HSE06+D3 predicts that nitrogen (P21, No. 4) (pressure: 2 GPa) has a computed smallest direct gap of 9.204 eV. Experiment gives N2 (Pa-3) an optical gap of 8.5 eV (film, 6 K, VUV absorption).

r²SCAN+U gives beta-MnO2 (P42/mnm) a largest spin moment within a sphere of 2.52 μB, a mean spin splitting in the top 1 eV of filled states of 0.087 eV, a mean spin splitting in the bottom 1 eV of empty states of 0.31 eV and a best other order less best altermagnet of 0.1 meV per magnetic atom. When MnO2 (P42/mnm) is measured, the ordered moment is 2.34 μB (rutile, for Mn, neutron scattering).

r2SCAN meta-GGA gives ZrInSr2O6 (P21/c, No. 14) a net moment of 0.1 μB/atom.

r²SCAN+rVV10 with HSE06 band edges predicts that vanadium incorporated on the aluminum sublattice in AlAgSiSe4 (I-4, No. 82) has a zero phonon line (hole capture at charge -1) of 1.87 eV, a relaxation energy (hole capture at charge -1) of 0.37 eV, a mean phonon energy (hole capture at charge -1) of 24 meV, a lower bound on the Huang Rhys factor (hole capture at charge -1) of 15.5, a classical barrier to nonradiative capture (hole capture at charge -1) of 1.54 eV and an emission peak if radiative (hole capture at charge -1) of 1.50 eV.

AM05 predicts that TaVO4 (F222, No. 22) (remark: not the ground state) has a density of states within about 0.4 eV of the Fermi level of 0.635 states/eV per atom and a largest spin moment on one atom of 1.550 μB.

DD-RSH-CAM predicts that Te on W's site in W3Te2Se4 (P-6m2) (site 1a at 0 0 0) (remark: further charges may be stable) has a transition level above valence band (-1/-2) of 1.00 eV and a transition level below conduction band (-1/-2) of 0.13 eV.

r2SCAN meta-GGA gives CsCrO3(OH) (P21/c) an electron density of states mass of 6.7 m_e, an effective density of conduction states at 300 K of 4.3e+20 per cm³, a distance to the next conduction band of 0.00 eV, a hole mass of 46 m_e, a hole density of states mass of 26 m_e and an effective density of valence states at 300 K of 3.3e+21 per cm³.

r2SCAN meta-GGA predicts that Ba4CdIn (P4/mmm) has a width of hyperbolic range of 0.00 eV and a mean interband ε2 from 800 to 2500 nm of 26.

r²SCAN shifted to the HSE06 gap predicts that CaCuGe2O6 (C2/c) has a refractive index at 589 nm (at 24° from c) of 1.80, a refractive index at 589 nm (along b) of 1.80 and a refractive index at 589 nm (at 41° from a) of 1.86.

r²SCAN+rVV10 predicts that MnNa6Te4 (P63mc, No. 186) has a gap slope with pressure of 68.8 meV/GPa, a computed gap slope with log volume of -1.50 eV, a computed least direct gap slope with log volume of -1.50 eV, a log moment slope with log volume of 0.02 and a hydrostatic bulk modulus of 21.8 GPa.

r2SCAN meta-GGA predicts that InAu (P63/mmc, No. 194) has a bulk modulus of 86 GPa.

r²SCAN with HSE06 band edges predicts that Hf3Mg on amorphous HfO2 (remark: a learned potential made the glass; doubtful) has a hole barrier of 4.48 eV.

r²SCAN+rVV10 with HSE06 band edges gives interstitial H in Zn2SnSe4 (I-4) (in the growth that favours it most) a formation energy with Fermi level at valence band top (charge +1) of 0.35 eV and a formation energy with Fermi level at valence band top (charge -1) of 3.42 eV.

r²SCAN+rVV10 predicts that the (101) surface of AgCuGaBS4 (I-4) has a surface energy of 0.6 J/m2.

MACE-MPA-0+D3(BJ) (machine-learned potential) gives In2AgLiSeS3 (P1, No. 1) a transverse speed of sound in a polycrystal of 1.776 km/s and an elastic Debye temperature of 206.3 K.

DFT-LDA gives PtNbS3Se (Pm, No. 6) a density of states within about 0.4 eV of the Fermi level of 0.424 states/eV per atom.

r2SCAN meta-GGA predicts that MnCu2GeTe2S2 (Fmm2, No. 42) has a largest spin moment within a sphere of 4.16 μB.

r2SCAN meta-GGA predicts that BiIn4Mg (Cmcm, No. 63) has a permittivity at 633 nm (ε1) of -32 and a permittivity at 633 nm (ε2) of 24.

r²SCAN+rVV10 predicts that V2Te3 (C2/m, No. 12) has a net moment of 0.0 μB/atom.

r2SCAN meta-GGA predicts that Li2Sn(OH)6 (P21/c) has a bulk modulus of 47 GPa.

r2SCAN meta-GGA gives Ni substituting for Sn in RhSn2 (I4/mcm) (1 in 16) a density of states within about 0.4 eV of the Fermi level of 0.449 states/eV per atom.

HSE06 hybrid DFT predicts that AlBiTeO6 (P-31c, No. 163) has a computed band gap of 3.8 eV.

HSE06 hybrid DFT gives AlInCaS4(001) surface (Cmcm, No. 63) (a half layer of Ca termination above S, from the bulk band edges) a surface electron affinity of 2.8 eV.

r²SCAN+rVV10 predicts that yttrium disilicide (P6/mmm, No. 191) (uniaxially strained by +1.2% along [1-100]) has a density of states within about 0.2 eV of the Fermi level of 0.534 states/eV per atom, a mean Fermi velocity of 7.329 10⁵ m/s and a uniaxial stress, positive in tension of -2.378 GPa.

r2SCAN meta-GGA predicts that the (010) surface of SrOsO3 (Pnma) (ending in SrO over O and, on the other side, ending in O over Os) has a mean surface energy of 1.35 J/m² and a mean tensile surface stress averaged over directions of 4.4 N/m.

r²SCAN+rVV10 gives ZnLa4Te3 (Cmmm, No. 65) an interband ε2 (3 eV) of 5.8 and an interband ε2 (5 eV) of 6.9.

r²SCAN+rVV10 predicts that Rb4AsH (C2/c) has a field gradient Vzz (As) of 5.30 ×10²¹ V/m², a field gradient's asymmetry (As) of 0.24, a quadrupole coupling size (As) of 39.8 MHz, a highest NQR line (As) of 20.1 MHz, a field gradient Vzz (H) of -0.015 ×10²¹ V/m² and a field gradient's asymmetry (H) of 0.80.

r²SCAN+rVV10 predicts that cobalt incorporated on the iridium sublattice (site 2 of 2) in IrTa (Pmma, No. 51) (1 of 12 replaced) has a substitution energy of 1.4 eV.

r²SCAN+rVV10 gives CdHgAt4 (P-4m2, No. 115) a volume of 43 Å³/atom.

HSE06 hybrid DFT predicts that Ag3Cu3P2S8 (P1) (temperature: 300) has a lattice thermal conductivity along c at 300 K by the Boltzmann equation in HSE06 of 0.74 W/(m K).

HSE06 hybrid DFT predicts that AgPtO2 (P2/m) has a computed band gap of 1.7 eV.

r²SCAN+rVV10 gives UPm2Rb2S6 (C2/m, No. 12) a net moment without 4f moments of 0.00 μB per formula unit.